Within r2SCAN+rVV10, GdNiSi3 in Cmmm is found to have an E_form of -0.71 eV atom⁻¹.
Rb2LiMnH6 in P-3m1 was studied in DFT-r2SCAN, where its H2 release energy equals 0.61 eV per molecule and its weight fraction released as H2 in the first step equals 1.27 %.
Within DFT-r2SCAN, Al4NiEr in Cmcm, no. 63 is found to have a ħω_ph at 50% of cumulative ρ(77 K) of 13 meV.
Sn4Zn2Au in R-3m, no. 166 was studied in DFT-r2SCAN, where its Au 5d electron count per atom (filled states) equals 9.6, its mean energy of the filled gold 5d states measured from the Fermi level equals -5.45 eV, its Zn 3d electron count per atom (filled states) equals 10, its mean energy of the filled zinc 3d states measured from the Fermi level equals -7.87 eV, its Sn 5s electron count per atom (filled states) equals 1.7 and its mean energy of the filled tin 5s states measured from the Fermi level equals -7.02 eV.
wurtzite mercury selenide was studied in DFT-HSE06, where its calculated band gap equals 0.00 eV. Measurements on HgSe (F-43m) find a band gap of 0.0 eV (zero-gap material).
CaCN2 in R-3m was studied in DFT-PBEsol, where its volume equals 14.3 Å3/atom. When CaCN2 (R-3m) is measured, the volume is 14.54 Å³/atom (diffraction).
InB3N3P in Amm2, no. 38 was studied in DFT-PBEsol, where its volume equals 14.2 Å3/atom.
Within DFT-r2SCAN, Ti2BN in Cmcm, no. 63 is found to have a superconducting pairing gap of 0.050 meV, a relative spread of the superconducting gap of 250 %, a London penetration depth λ_L of 61 nm, a coherence length ξ of 1200 nm, a Sommerfeld constant γ including the electron-phonon factor (1 + λ) of 4.8 mJ/(K² mol of formula units) and a Fermi-level density of states g(E_F) summed over spin of 0.37 per eV per atom.
Li2SiTe3 in Imm2, no. 44 was studied in PET-OMAD-S+D3(BJ) (machine-learned potential), where its E_form equals -0.44 eV atom⁻¹.
Within PET-OMAD-S (machine-learned potential), BiScS3 in R3c, no. 161 (+1.6% uniaxial strain along [1-100], other dimensions held) is found to have a minimum optical phonon frequency ω_min at the Γ point (imaginary modes negative) of 53.44 cm⁻¹.
In4Sn3O12 in P1 was studied in DFT-r2SCAN, where its elastic stiffness C44 equals 72.1 GPa, its elastic stiffness C55 equals 88.0 GPa, its elastic stiffness C66 equals 82.3 GPa, its elastic stiffness C14 equals -10.4 GPa, its elastic stiffness C15 equals 16.1 GPa and its elastic stiffness C16 equals -4.3 GPa.
huntite-type dysprosium aluminum borate was studied in DFT-r2SCAN, where its maximum longitudinal piezoelectric stress coefficient equals 0.95 C/m2, its effective d_33 along the optimum direction equals 5.7 pC/N, its maximum shear piezoelectric coefficient d equals 12.8 pC/N, its magnitude of the hydrostatic piezoelectric coefficient d_h equals 0.0 pC/N, its effective g_33 along the optimum direction equals 57.2 mV m/N and its square of the maximum thickness-mode electromechanical coupling factor equals 2.5 %.
Within DFT-r2SCAN, ordered Mg0.5Zn0.5Zr2 in P4/mmm, no. 123 is found to have a L* value of 80, a CIELAB a* of 3, a b* value of -1 and a chroma (C*_ab) of 3.
half-Heusler CoZrSb in F-43m, no. 216 was studied in DFT-r2SCAN, where its E above hull equals 0.0 meV atom⁻¹, its cohesive energy per atom equals 5.09 eV atom⁻¹, its D_calc equals 8.10 g/cm3 and its heat of formation with spin-orbit effects included equals -0.763 eV atom⁻¹.
BaSrCa2Sb2O in I4mm was studied in r2SCAN+rVV10, where its Ba-projected mean phonon frequency equals 88 cm⁻¹, its Sr-projected mean phonon frequency equals 105 cm⁻¹, its Ca-projected mean phonon frequency equals 185 cm⁻¹, its Sb-projected mean phonon frequency equals 101 cm⁻¹ and its O-projected mean phonon frequency equals 284 cm⁻¹.
gamma-lithium phosphate was studied in DFT-r2SCAN, where its a-axis electron effective mass equals 0.61 m0, its electron mass parallel to the b-axis equals 0.62 m0 and its electron effective mass along c equals 0.69 m0.
Within r2SCAN+rVV10, C12H10Cl2N6S2Zn in C2/c is found to have a mean Zn Bader volume of 11.8 Å³, a mean C Bader volume of 9.6 Å³, a mean N Bader volume of 15.1 Å³, a mean H Bader volume of 5.2 Å³, a mean S Bader volume of 20.4 Å³ and a mean Cl Bader volume of 31.9 Å³.
Within DFT-HSE06, Os2N in P63/mmc, no. 194 is found to have an E_form of 0.89 eV atom⁻¹.
Within r2SCAN+U+rVV10, CrOF in Cmcm is found to have a magnetization M of 1.00 μB per atom.
Within DFT-r2SCAN, HoAu3 in Pmmn is found to have a density of states at the Fermi energy including spin-orbit interaction of 0.33 per eV per atom.
Mn3Fr2Cl8 in C2/m, no. 12 was studied in r2SCAN+U+rVV10, where its E_form equals -1.81 eV atom⁻¹.
Within DFT-r2SCAN, InZn3Au4Sr2 in P-4m2, no. 115 is found to have a V_zz at the Sr nucleus of 1.47 ×10²¹ V/m², an EFG asymmetry (Sr) of 0.12, a size of the Sr NMR quadrupolar coupling C_Q of 10.8 MHz, a position of the highest-frequency peak in the strontium NQR spectrum of 1.80 MHz, a V_zz at the In nucleus of -3.67 ×10²¹ V/m² and an EFG asymmetry (In) of 0.00.
MnNi2O4 in Imma, no. 74 was studied in r2SCAN+U, where its maximum atomic magnetic moment μ_max equals 2.96 Bohr magnetons, its saturation magnetization equals 1.20 T, its magnitude of the spin polarization at the Fermi level equals 100 % and its energy by which FM order is favored over the best competing order equals 4 meV per magnetic atom.
Hg2TlLiI6 in R-3, no. 148 was studied in r2SCAN+rVV10, where its iodine 5p band centre (filled states only, valence band top at zero) equals -1.59 eV.
TaCuRb2S4 in Fddd, no. 70 was studied in r2SCAN+rVV10, where its Rb root mean square displacement (1D RMSD) at 0 K equals 0.056 angstrom, its Cu root mean square displacement (1D RMSD) at 0 K equals 0.053 angstrom, its Ta root mean square displacement (1D RMSD) at 0 K equals 0.035 angstrom and its S root mean square displacement (1D RMSD) at 0 K equals 0.059 angstrom.
Within DFT-r2SCAN, HfIrZn11 in C2/m is found to have a L* value of 79, a CIELAB a* of 3, a b* value of 3 and a chroma (C*_ab) of 4.
InSbS in Cm, no. 8 (at 300 K) was studied in r2SCAN+rVV10, where its 100 × F_cubic/F_harmonic at classical thermal displacements equals 19, its percentage share of four-phonon interactions in the scattering of heat-conducting phonons equals 11 and its 100 × κ_C/(κ_P + κ_C) equals 1.
MnSr2SbO6 in I4/m, no. 87 was studied in r2SCAN+U, where its magnetization M equals 0.40 μB per atom.
Within DFT-r2SCAN, Ti4La3O12 in Amm2, no. 38 is found to have an electronic DOS in a window of about ±0.4 eV centered on the Fermi energy of 0.250 states/eV per atom.
Within r2SCAN+rVV10, Cm2SiAt2 in P-3m1, no. 164 is found to have a net magnetisation of 14 μB per formula unit, a saturation magnetization of 0.93 T and a DOS spin polarization at E_F of 100 %.
ZrMnO3 in Pnma, no. 62 was studied in r2SCAN+U, where its D_calc equals 5.40 g/cm3 and its energy relative to competing phases equals 60 meV atom⁻¹.
Within DFT-r2SCAN, Co3Mn2Ta in Cmmm, no. 65 is found to have an electronic DOS in a window of about ±0.4 eV centered on the Fermi energy of 0.345 states/eV per atom, a degree of spin polarisation around E_F of 66.28 %, an isotropic shear modulus μ (Hill approximation) of 108.2 GPa, a modulus of elasticity (Hill average) of 273.0 GPa, a largest on-site spin moment of 3.558 Bohr magnetons and a ν_VRH of 0.262.